## CsNdO2 (P63/mmc, 8 atoms per cell, diffraction)
Experimental results
volume of the conventional unit cell: 160 Å³

## SrAg5 (P6/mmm, 6 atoms per cell, diffraction)
Experimental results
volume of the conventional unit cell: 129 Å³

## W (bcc α-W, Im-3m, 2 atoms per cell)
Experimental results
volume of the conventional unit cell: 32 Å³

## ThCu2 (AlB2 type (C32), P6/mmm, Z = 1, X-ray powder diffraction)
Experimental results
volume of the conventional unit cell: 57 Å³

## GdB2 (AlB2 type, P6/mmm, 3 atoms per cell, high-pressure synthesis)
Experimental results
volume of the conventional unit cell: 37 Å³

## KCuO (I4/mmm, 24 atoms per cell, diffraction)
Experimental results
volume of the conventional unit cell: 476 Å³

## Rb2CrH12S2O14 (P21/c, Z = 2, 293 K, diffraction)
Experimental results
volume of the conventional unit cell: 700 Å³

## MnSnPt (F-43m, 12 atoms per cell, polycrystal)
Experimental results
volume of the conventional unit cell: 246 Å³

## Mn2VO4 (spinel, Fd-3m, Z = 8)
Experimental results
volume of the conventional unit cell: 630 Å³

## Sr2Cr3As2O2 (tetragonal Sr2Mn3As2O2-type, I4/mmm, Z = 2, 300 K, powder XRD Rietveld refinement)
Experimental results
volume of the conventional unit cell: 302 Å³

## MnNb3S6 (ordered 2s-NbS2 superstructure, P6322, 20 atoms per cell, X-ray powder diffraction)
Experimental results
volume of the conventional unit cell: 366 Å³

## SrF2 (Fm-3m, 12 atoms per cell, diffraction)
Experimental results
volume of the conventional unit cell: 195 Å³

## Ba3SrTa2O9 (P63/mmc, Z = 2, diffraction)
Experimental results
volume of the conventional unit cell: 490 Å³

## GdPtMg (P-62m, Z = 3)
Experimental results
volume of the conventional unit cell: 193 Å³

## ZnCl2 (I-42d, 12 atoms per cell, powder, X-ray diffraction)
Experimental results
volume of the conventional unit cell: 301 Å³

## CeC2 (C11, I4/mmm, Z = 2)
Experimental results
volume of the conventional unit cell: 98 Å³

## Ba5(PO4)3F (apatite, P63/m, 42 atoms per cell)
Experimental results
volume of the conventional unit cell: 688 Å³

## LaH3 (cubic, Fm-3m, 16 atoms per cell, 298 K, extrapolated from high temperature data)
Experimental results
volume of the conventional unit cell: 176 Å³

## ThSi2 (AlB2 type, P6/mmm, Z = 1, low-temperature form)
Experimental results
volume of the conventional unit cell: 61 Å³

## TlYS2 (alpha-NaFeO2 type, R-3m, hexagonal axes, 12 atoms per cell)
Experimental results
volume of the conventional unit cell: 318 Å³

## C3H4O2N2 (C2/c, Z = 8, 190 K, diffraction)
Experimental results
volume of the conventional unit cell: 797 Å³

## Al2Si2H4O9 (P1, 17 atoms per cell, 2 K, diffraction)
Experimental results
volume of the conventional unit cell: 164 Å³

## Ca2Ge (Pnma, Z = 4, diffraction)
Experimental results
volume of the conventional unit cell: 339 Å³

## Ag2SeO3 (P21/c, Z = 4, diffraction)
Experimental results
volume of the conventional unit cell: 349 Å³

## Mg(OH)2 (brucite, P-3m1, Z = 1)
Experimental results
volume of the conventional unit cell: 41 Å³

## BaTiCu4P4O17 (tetragonal square-cupola structure, P4212, Z = 2, diffraction)
Experimental results
volume of the conventional unit cell: 657 Å³

## Ca (α, cF4, Fm-3m, 4 atoms per cell, 298 K)
Experimental results
volume of the conventional unit cell: 174 Å³

## Ca2Al2SiO7 (gehlenite, P-421m, 24 atoms per cell)
Experimental results
volume of the conventional unit cell: 303 Å³

## KReO4 (I41/a, Z = 4, diffraction)
Experimental results
volume of the conventional unit cell: 406 Å³

## LuMn2O5 (Pbam, Z = 4, diffraction)
Experimental results
volume of the conventional unit cell: 341 Å³

## AgZn (CsCl type (B2), Pm-3m, Z = 1)
Experimental results
volume of the conventional unit cell: 32 Å³

## Cs2NaVF6 (Cs2NaCrF6 type, R-3m, hexagonal axes, Z = 6, powder diffraction)
Experimental results
volume of the conventional unit cell: 1030 Å³